DFT results

## Ge2S3I2 (space group P-3)
r2SCAN+rVV10 results
atomic volume: 32.7 Å³/atom

## Ti3Ta5C4 (space group P3m1), no spin
DFT-r2SCAN results
atomic volume: 13.6 Å³/atom

## KNaSrCl4 (space group Imma)
r2SCAN+rVV10 results
atomic volume: 29.3 Å³/atom

## Sc5IrZn4 (space group P4/mmm)
DFT-r2SCAN results
atomic volume: 18.1 Å³/atom

## RbTmO2 (space group R-3m)
DFT-r2SCAN results
atomic volume: 16.4 Å³/atom
lab value: volume = 16.57 Å³/atom (diffraction)

## Cu10InSn (space group C2/m), (010) in-plane biaxial strain of -1.6%
HSE12s results
atomic volume: 13.6 Å³/atom

## Y3Te4 (space group R-3m)
r2SCAN+rVV10 results
atomic volume: 32.8 Å³/atom

## BaZnGe (space group P-6m2)
DFT-r2SCAN results
atomic volume: 27.5 Å³/atom
lab value: BaZnGe (P63/mmc): volume = 27.68 Å³/atom (diffraction)